First-principles data

- CoGeF6 in R-3, No. 148: PBEsol, harmonic vibrational entropy at 298 K by PBEsol 179.2 J/(mol K), lowest phonon among the waves that double the cell (negative if imaginary) by PBEsol 69 cm⁻¹, highest phonon at Γ without the LO shift by PBEsol 604 cm⁻¹, mean phonon frequency by PBEsol 301 cm⁻¹, zero-point energy by PBEsol 56.0 meV per atom, ratio of the lowest phonon gap's upper edge to its lower (1 if there is no gap) by PBEsol 1.08
- Ni6Co6LaB6 in R-3m, No. 166: a learned potential, quasi-harmonic to first order, at constant pressure, on a structure that the potential relaxed and DFT didn't heat capacity at constant pressure at 300 K by a learned potential 391 J/(mol K)
- yttrium oxybromide (YOBr) in R-3m, No. 166: a learned potential, harmonic, on a structure that the potential relaxed and DFT didn't ratio of the lowest phonon gap's upper edge to its lower (1 if there is no gap) by a learned potential 1.16, zero-point energy by a learned potential 45.6 meV per atom, vibrational entropy at 298 K by a learned potential 81.9 J/(mol K)
- CsSrAs in P4/nmm, element: Cs: r2SCAN+rVV10, harmonic ratio of the lowest phonon gap's upper edge to its lower (1 if there is no gap) by r2SCAN 1, zero-point energy by r2SCAN 16.8 meV per atom, vibrational entropy at 298 K by r2SCAN 150.6 J/(mol K), harmonic heat capacity at 298 K by r2SCAN 73.2 J/(mol K), mean frequency of Cs's vibrations by r2SCAN 44 cm⁻¹, root-mean-square displacement of Cs along one axis at 298 K by r2SCAN with dispersion forces 0.211 Å
- smithsonite (zinc carbonate) (ZnCO3) in R-3c, No. 167: GGA-PBEsol mean linear thermal expansion coefficient at 300 K 10.82 10⁻⁶/K, mean Grüneisen parameter at 300 K 1.454, heat capacity at constant pressure at 300 K 80.05 J/(mol K), entropy at 298.15 K 80.85 J/(mol K) [measured: linear thermal expansion coefficient = 9.07 10⁻⁶/K (calcite type, in the basal plane, 298 K), heat capacity = 79.7 J/(mol K) (298 K), standard entropy = 82 J/(mol K) (trigonal)]
- CsRbNa2O4 in P-3m1, No. 164, temperature: 300: PET-MAD, anharmonic (SCPH), at 300 K (on a structure that the potential relaxed and DFT didn't) volume at 300 K by SCPH in a learned potential 17.91 Å³ per atom, vibrational entropy at 300 K by SCPH in a learned potential 242.4 J/(mol K)
- chalcopyrite lithium gallium telluride (LiGaTe2) in I-42d, No. 122: GGA-PBEsol mean linear thermal expansion coefficient at 300 K 9.335 10⁻⁶/K, mean Grüneisen parameter at 300 K 0.628, heat capacity at constant pressure at 300 K 93.48 J/(mol K), entropy at 298.15 K 154.04 J/(mol K) [measured: linear thermal expansion coefficient = 9.8 10⁻⁶/K (chalcopyrite, 303 to 563 K, variable-temperature powder XRD)]
- Ag3SrBa2P3 in P-62m, No. 189, element: Sr: PBEsol, harmonic ratio of the lowest phonon gap's upper edge to its lower (1 if there is no gap) by PBEsol 1.27, zero-point energy by PBEsol 25.2 meV per atom, vibrational entropy at 298 K by PBEsol 358.2 J/(mol K), mean frequency of Sr's vibrations by PBEsol 96 cm⁻¹, mean force constant of Sr by PBEsol 50 N/m, root-mean-square displacement of Sr along one axis at 0 K by PBEsol 0.0465 Å
- Ca2LiSiN3 in C2/c, No. 15: a learned potential, harmonic, on a structure that the potential relaxed and DFT didn't ratio of the lowest phonon gap's upper edge to its lower (1 if there is no gap) by a learned potential 1.02, zero-point energy by a learned potential 74.1 meV per atom, vibrational entropy at 298 K by a learned potential 121.1 J/(mol K)
- AlKSiO4 in I-4, No. 82: a learned potential, harmonic, at constant volume, on a structure that the potential relaxed and DFT didn't harmonic heat capacity at 298 K by a learned potential 117.6 J/(mol K) [measured: AlKSiO4 (kaliophilite): heat capacity = 119.7 J/(mol K) (298 K)]
- BiY4As3 in Pm-3m, No. 221: GGA-PBEsol heat capacity at constant pressure at 300 K 194.40 J/(mol K), entropy at 298.15 K 293.76 J/(mol K)
- lithium tetrafluoroborate (LiBF4) in I4_1/amd, No. 141, element: Li: r2SCAN+rVV10, harmonic ratio of the lowest phonon gap's upper edge to its lower (1 if there is no gap) by r2SCAN 1.17, zero-point energy by r2SCAN 80.4 meV per atom, vibrational entropy at 298 K by r2SCAN 119.4 J/(mol K), harmonic heat capacity at 298 K by r2SCAN 105.0 J/(mol K), mean frequency of Li's vibrations by r2SCAN 226 cm⁻¹, root-mean-square displacement of Li along one axis at 298 K by r2SCAN 0.183 Å
- ordered Mg0.5Cd0.5S in R3m, No. 160: GGA-PBEsol lowest optical phonon at the zone centre (negative if imaginary) 57.76 cm⁻¹, mean linear thermal expansion coefficient at 300 K 4.365 10⁻⁶/K, mean Grüneisen parameter at 300 K 0.493, heat capacity at constant pressure at 300 K 45.18 J/(mol K), entropy at 298.15 K 61.54 J/(mol K)
- BaSr3O4 in Pm-3m: GGA-PBEsol mean linear thermal expansion coefficient at 300 K 14.10 10⁻⁶/K, mean Grüneisen parameter at 300 K 1.771, heat capacity at constant pressure at 300 K 186.96 J/(mol K), entropy at 298.15 K 244.08 J/(mol K)
- KAsH2 in C2, element: K: PBEsol, harmonic ratio of the lowest phonon gap's upper edge to its lower (1 if there is no gap) by PBEsol 1.96, zero-point energy by PBEsol 98.7 meV per atom, vibrational entropy at 298 K by PBEsol 120.8 J/(mol K), harmonic heat capacity at 298 K by PBEsol 71.6 J/(mol K), mean frequency of K's vibrations by PBEsol 94 cm⁻¹
- monoclinic zirconium dioxide (ZrO2), pressurized to 6 GPa: GGA-PBEsol lowest optical phonon at the zone centre (negative if imaginary) 164.6 cm⁻¹, mean linear thermal expansion coefficient at 300 K 4.957 10⁻⁶/K, mean Grüneisen parameter at 300 K 0.791, heat capacity at constant pressure at 300 K 55.71 J/(mol K), entropy at 298.15 K 48.24 J/(mol K) [measured: ZrO2 (monoclinic, P21/c) at ambient pressure: linear thermal expansion coefficient = 8.12 10⁻⁶/K (polycrystal, 293 to 1453 K, transformed cubic single crystal, first cycle), heat capacity = 56.13 J/(mol K) (300 K); ZrO2 (α, P21/c) at ambient pressure: standard entropy = 50.36 J/(mol K) (298 K)]